DFT results

Calculations on aluminum tantalum oxide (AlTaO₄) in Pbcn (temperature: 300, grain: 10) with PBEsol yield a c-axis lattice thermal conductivity at 300 K (BTE, PBEsol) of 12.05 W m⁻¹ K⁻¹. In experiments on AlTaO4 (C2/m), the thermal conductivity is 3.9 W/(m K) (polycrystal, 94.5% dense, 298 K, laser flash with DSC heat capacity).